Simulation summary

Ba$_{2}$CoRuO$_{6}$ (space group C2/m) | r2SCAN+U | Cv (T = 50 K) 40 J/(mol K) | Cv (T = 100 K) 92 J/(mol K) | Cv (T = 200 K) 163 J/(mol K) | Cv (T = 298 K) 200 J/(mol K) | Cv (T = 600 K) 234 J/(mol K) | Cv (T = 1000 K) 244 J/(mol K)
IrCoGe4 (space group P4/mmm) | PBEsol+DMFT | Sommerfeld coefficient 6.018 mJ/(mol K²)
ScRuCo$_{2}$C (space group P4/mmm), (001) in-plane biaxial strain of +1% | PBEsol+DMFT | Sommerfeld coefficient 17.035 mJ/(mol K²)
TbPdSb (space group P6$_{3}$/mmc) | r2SCAN (remark: 4f levels left out) | formation energy relative to the convex hull 118 meV per atom | total density of states (TDOS) at E$_{F}$ 0.30 per eV per atom | γ$_{bare}$ 2.10 mJ/(mol K²) | density 9.37 g cm⁻³ | spin-orbit-corrected formation energy per atom -1.140 eV atom⁻¹
ordered Hf$_{0.5}$Zr$_{1.5}$Pt (space group P4mm) | r2SCAN | formation energy relative to the convex hull 49 meV per atom | cohesive energy per atom 6.58 eV atom⁻¹ | total density of states (TDOS) at E$_{F}$ 0.47 per eV per atom | γ$_{bare}$ 3.33 mJ/(mol K²) | density 11.8 g cm⁻³ | spin-orbit-corrected formation energy per atom -0.774 eV atom⁻¹
ZrTaNb (space group P3m1), (0001) in-plane biaxial strain of -3.6% | PBEsol+DMFT | Sommerfeld coefficient 8.832 mJ/(mol K²)
SrEuPBr (space group R3m) | r2SCAN+rVV10 | formation energy relative to the convex hull 9 meV per atom | cohesive energy per atom 4.16 eV atom⁻¹ | total density of states (TDOS) at E$_{F}$ 0.22 per eV per atom | γ$_{bare}$ 2.08 mJ/(mol K²) | density 4.86 g cm⁻³
Ba$_{8}$Sb (space group I4/mmm) | r2SCAN | formation energy relative to the convex hull 93 meV per atom | cohesive energy per atom 2.37 eV atom⁻¹ | total density of states (TDOS) at E$_{F}$ 0.74 per eV per atom | γ$_{bare}$ 15.75 mJ/(mol K²) | density 3.95 g cm⁻³ | spin-orbit-corrected formation energy per atom -0.279 eV atom⁻¹
FeRh2Te4 (space group P-1) | PBEsol+DMFT | Sommerfeld coefficient 32.634 mJ/(mol K²)
RuAl$_{2}$ (space group I4/mmm) | PBEsol | lowest ω$_{opt}$(Γ) (< 0 if imaginary) 252.2 cm^-1 | average linear thermal expansion coefficient at room temperature 8.094 ×10⁻⁶ K⁻¹ | linear thermal expansivity normal to the c-axis at room temperature 6.489 ×10⁻⁶ K⁻¹ | CTE ∥ c at room temperature 11.30 ×10⁻⁶ K⁻¹ | overall Grueneisen parameter (T = 300 K) 1.668 | constant-pressure heat capacity (Cp) at room temperature 65.22 J/(mol K); vs expt.: RuAl2 (orthorhombic TiSi2 type, Fddd): heat capacity = 62.01 J/(mol K) (ceramic, 300 K, laser flash)
Sr3LaRh8 (space group R3m) | r2SCAN | formation energy relative to the convex hull 2 meV per atom | cohesive energy per atom 4.80 eV atom⁻¹ | total density of states (TDOS) at E$_{F}$ 0.99 per eV per atom | γ$_{bare}$ 28.0 mJ/(mol K²) | density 8.97 g cm⁻³
amorphous SnO$_{2}$–In$_{2}$O$_{3}$ (77.3 mol% SnO$_{2}$, 22.7 mol% In$_{2}$O$_{3}$) | r2SCAN+rVV10 (remark: a learned potential made the glass) | phonon entropy S$_{ph}$ (T = 300 K) 2.47 k_B per atom | phonon zero-point energy 66.1 meV per atom
Mn$_{2}$TaS$_{6}$ (space group C2/m) | r2SCAN+rVV10 | vibrational entropy at 50 K 25.2 J/(mol K) | vibrational entropy at 100 K 73.8 J/(mol K) | vibrational entropy at 200 K 172.8 J/(mol K) | vibrational entropy at 298 K 248.4 J/(mol K) | vibrational entropy at 600 K 396.0 J/(mol K) | vibrational entropy at 1000 K 508.5 J/(mol K)
Ba2CuTaS5 (space group Cmc21) | r2SCAN | formation energy relative to the convex hull 82 meV per atom | cohesive energy per atom 4.96 eV atom⁻¹ | total density of states (TDOS) at E$_{F}$ 0.10 per eV per atom | γ$_{bare}$ 2.16 mJ/(mol K²) | density 5.21 g cm⁻³ | spin-orbit-corrected formation energy per atom -1.544 eV atom⁻¹
SrY5Zn6 (space group Cmmm) | r2SCAN | formation energy relative to the convex hull 44 meV per atom | cohesive energy per atom 2.93 eV atom⁻¹ | total density of states (TDOS) at E$_{F}$ 0.73 per eV per atom | γ$_{bare}$ 20.5 mJ/(mol K²) | density 5.44 g cm⁻³
LaPdGe2 (space group Cmcm) | r2SCAN | formation energy relative to the convex hull 0.0 meV per atom | cohesive energy per atom 4.83 eV atom⁻¹ | total density of states (TDOS) at E$_{F}$ 0.33 per eV per atom | γ$_{bare}$ 3.16 mJ/(mol K²) | density 7.66 g cm⁻³
YGaAl2N4 (space group Cm) | r2SCAN | lowest ω$_{opt}$(Γ) (< 0 if imaginary) 127.0 cm^-1 | average linear thermal expansion coefficient at room temperature 3.300 ×10⁻⁶ K⁻¹ | overall Grueneisen parameter (T = 300 K) 0.705 | constant-pressure heat capacity (Cp) at room temperature 139.84 J/(mol K) | entropy at 298.15 K 123.44 J/(mol K)
amorphous (SnO$_{2}$)$_{0.642}$(In$_{2}$O$_{3}$)$_{0.258}$(WO$_{3}$)$_{0.101}$ | r2SCAN+rVV10 (remark: a learned potential made the glass) | phonon entropy S$_{ph}$ (T = 300 K) 2.50 k_B per atom | phonon zero-point energy 66.6 meV per atom
YThB$_{5}$ (space group Pnma) | r2SCAN, quasi-harmonic to first order, at constant pressure, with the electrons' part, if any | C$_{P}$ (r²SCAN, T = 300 K) 116.9 J/(mol K)
TaW (space group Cmme) | PBEsol | lowest ω$_{opt}$(Γ) (< 0 if imaginary) 92.36 cm^-1 | average linear thermal expansion coefficient at room temperature 5.224 ×10⁻⁶ K⁻¹ | overall Grueneisen parameter (T = 300 K) 1.680 | constant-pressure heat capacity (Cp) at room temperature 49.02 J/(mol K) | entropy at 298.15 K 70.08 J/(mol K)
Fe$_{3}$Co$_{4}$Al (space group P4/mmm) | r2SCAN | Cv (T = 50 K) 16.0 J/(mol K) | Cv (T = 100 K) 81.6 J/(mol K) | Cv (T = 200 K) 153.6 J/(mol K) | Cv (T = 298 K) 176.8 J/(mol K) | Cv (T = 600 K) 193.6 J/(mol K) | Cv (T = 1000 K) 197.6 J/(mol K)
V$_{2}$InO$_{6}$ (space group C2/m), (001) in-plane biaxial strain of +2.25% | PBEsol+DMFT | Sommerfeld coefficient 21.015 mJ/(mol K²)
TiV$_{2}$C$_{2}$ (space group Immm) | r2SCAN | vibrational entropy at 50 K 1.5 J/(mol K) | vibrational entropy at 100 K 11.5 J/(mol K) | vibrational entropy at 200 K 42.5 J/(mol K) | vibrational entropy at 298 K 73.0 J/(mol K) | vibrational entropy at 600 K 144.0 J/(mol K) | vibrational entropy at 1000 K 203.5 J/(mol K)
4H-Ag (space group P6$_{3}$/mmc) | r2SCAN | Cv (T = 50 K) 12.5 J/(mol K) | Cv (T = 100 K) 20.4 J/(mol K) | Cv (T = 200 K) 23.7 J/(mol K) | Cv (T = 298 K) 24.4 J/(mol K) | Cv (T = 600 K) 24.8 J/(mol K) | Cv (T = 1000 K) 24.9 J/(mol K); vs expt.: Ag (fcc (A1), Fm-3m): heat capacity = 25.5 J/(mol K) (298 K)
Ti$_{3}$Co$_{5}$Al$_{4}$ (space group Pmm2) | PBEsol+DMFT | Sommerfeld coefficient 31.03 mJ/(mol K²)
wurtzite-stannite Cu2CdGeS4 (space group Pmn21) | r2SCAN | Cv (T = 50 K) 56.8 J/(mol K) | Cv (T = 100 K) 109.6 J/(mol K) | Cv (T = 200 K) 163.2 J/(mol K) | Cv (T = 298 K) 181.6 J/(mol K) | Cv (T = 600 K) 194.4 J/(mol K) | Cv (T = 1000 K) 197.6 J/(mol K)
MnAuZn2 (space group I-4m2) | r2SCAN | formation energy relative to the convex hull 33 meV per atom | cohesive energy per atom 2.59 eV atom⁻¹ | total density of states (TDOS) at E$_{F}$ 0.36 per eV per atom | γ$_{bare}$ 3.36 mJ/(mol K²) | density 10.55 g cm⁻³ | spin-orbit-corrected formation energy per atom -0.208 eV atom⁻¹
Y5Ti3N8 (space group R-3m), +0.8% uniaxial strain along [1-100] | PBEsol+DMFT | Sommerfeld coefficient 13.87 mJ/(mol K²)
BeHfO$_{3}$ (space group R-3c) | r2SCAN, quasi-harmonic to first order, at constant pressure, with the electrons' part, if any | C$_{P}$ (r²SCAN, T = 300 K) 85.5 J/(mol K)
amorphous Si$_{0.79}$B$_{0.21}$O$_{1.426}$N$_{0.313}$ | r2SCAN+rVV10 (remark: a learned potential made the glass) | phonon entropy S$_{ph}$ (T = 300 K) 1.54 k_B per atom | phonon zero-point energy 111 meV per atom
Cu6Sn5 with Pd on 4 of 12 Cu sites and Al on 5 of 10 Sn sites | r2SCAN (remark: it fails the test of stability) | volume change relative to the constituent elements -0.702 % | ΔH$_{f}$ -0.274 eV/atom | E(compound) − E(competing phases) 0.12 eV/atom
Zr$_{4}$CoGe$_{3}$ (space group Pm) | r2SCAN | formation energy relative to the convex hull 88 meV per atom | cohesive energy per atom 5.62 eV atom⁻¹ | total density of states (TDOS) at E$_{F}$ 0.57 per eV per atom | γ$_{bare}$ 10.64 mJ/(mol K²) | density 7.22 g cm⁻³